DFT results

Compound	Space group	System	Theory	Remark	Result	expt.
Hg2Li5As3Se12	I-4	-	r2SCAN	-	q_Bader(Se) -0.60 e	-
RbTaP2O8	R-3	-	HSE06	-	theoretical minimum direct band gap 5.51 eV	-
SnSSe	P3m1	freestanding sheet, 1-layer	PET-MAD-S 1.6+D3(BJ) (machine-learned potential)	-	cleavage energy E_cl 0.30 J/m²	-
Al3PN2	I-4m2	-	PBEsol	-	elastic tensor component C44 95.24 GPa; Poisson's ratio (Voigt–Reuss–Hill average) 0.292; estimated Vickers hardness (empirical correlation) 10.71 GPa; isotropic aggregate V_P 9.053 km s⁻¹; shear sound speed (polycrystalline) 4.910 km s⁻¹; Debye temperature Θ_D from the average sound velocity 690.7 K	-
Mo4GdNa5O16	I4_1/a	-	r2SCAN	-	mass density 4.08 g/cm^3; ΔE vs. competing phases -1 meV/atom; atomization energy per atom 5.39 eV per atom	-
Pb3Y	Pm-3m	-	PET-OMAD-S (machine-learned potential)	-	bulk modulus K 53 GPa	-
ReNbO6	C2/m	-	HSE06	-	theoretical band gap E_g 3.72 eV	-
beta-cristobalite-type GeO2	I-42d	-	PBE0@PBE	-	theoretical band gap E_g 6.49 eV	GeO2 (rutile, P42/mnm): band gap = 4.68 eV
Lu2NO2Cl5	Cm	-	HSE06	-	theoretical band gap E_g 4.34 eV	-
SnO2	C2/m	-	r2SCAN	-	magnetic moment per atom 0.00 μB/atom	-
IrSrB	Cmce	-	r2SCAN	-	atomic volume 19.7 Å^3/atom	-
niobium-doped MoS2 containing 50 mol% WS2, with a dopant concentration of 10^19.5 cm⁻³, after growth in 10^−3.5 bar of hydrogen at 925 °C and anion share 0.7 followed by annealing at 425 °C	-	-	VASP (PBEsol with hybrid band edges)	hydrogen from H2 or its compound with the anion, whichever gives it the lower chemical potential	log10 of the free hole concentration p in cm⁻³ 18.29; dopant chemical potential relative to saturation -0.523 eV	-
NbKCl6	F-43m	-	r2SCAN+rVV10	-	atomic volume 29.1 Å^3/atom	-
LiF	P-6m2	-	HSE06	-	atomic volume 8.1 Å^3/atom	LiF (Fm-3m): volume = 8.17 Å³/atom (diffraction)
Co2Ba2As2Cl	I4/mmm	double counting: following, kelvin: 600	PBEsol+DMFT at 600 K, paramagnetic	-	energy gap from paramagnetic DMFT 0.0 eV; m*/m_DFT from DMFT 1.5; γ per formula unit (DMFT) 29.9 mJ/(mol K²); largest long-lived local moment of the paramagnet along a single axis from dynamical mean-field theory 0.4 μ_B; largest instantaneous local magnetic moment along one axis from DMFT 1.42 μ_B	-
Ga3PN2	I-4m2	-	MACE-MPA-0 (machine-learned potential)	-	atomic volume 14.5 Å^3/atom	-